First-principles data

1. L10 iron palladium: r2SCAN mean on-site interatomic force constant (IFC) for Fe 108 N/m, mean on-site interatomic force constant (IFC) for Pd 163 N/m
2. C3S8 in P-1, No. 2, 3 GPa: rVV10 lowest zone-center optical phonon frequency (negative if imaginary) 51.63 1/cm
3. Ni5GeSb in P4/mmm, No. 123: r2SCAN calculated band gap 0.00 eV
4. 2H β-CuCNS, +3.6% [0001]/[1-100] shear strain: HSE06 calculated direct gap Eg,dir 3.619 eV [expt.: CuCNS (rhombohedral beta-CuCNS, R3m): smallest direct gap = 3.84 eV (film, UV-vis absorption)]
5. CaGe2O5 in P-1, No. 2: evGW0 calculated band gap 5.80 eV
6. BeTe(001) with a Cu overlayer: r2SCAN specific interface energy γi 1.20 J m-2
7. TbDyAg2S4 (terbium dysprosium silver sulfide) in Cmm2, No. 35: r2SCAN m*_DOS (electrons) 0.50 m_e, CB effective density of states at 300 K 8.8e+18 per cm³, ΔE to next CB 0.19 eV, hole mass 0.73 m_e, valence-band density-of-states effective mass 0.71 m_e, effective density of states for holes at T = 300 K 1.5e+19 per cm³
8. La2MgS3 (lanthanum magnesium sulfide) in P-3m1, No. 164: r2SCAN imaginary part of the interband dielectric function at 3 eV 2.7, imaginary part of the interband dielectric function at 5 eV 5.6